For europium (Eu), the ionization energy is 5.67 eV. Tables give the ionization energy of ytterbium (Yb) as 6.25 eV. The measured ionization energy of bromine (Br) is 11.81 eV. Thorium (Th)'s ionization energy is 6.31 eV. Rhodium (Rh) has an ionization energy of 7.46 eV. Tables give the ionization energy of indium (In) as 5.79 eV. Es's ionization energy is 6.37 eV. The ionization energy of the cerium (Ce) atom is 5.54 eV.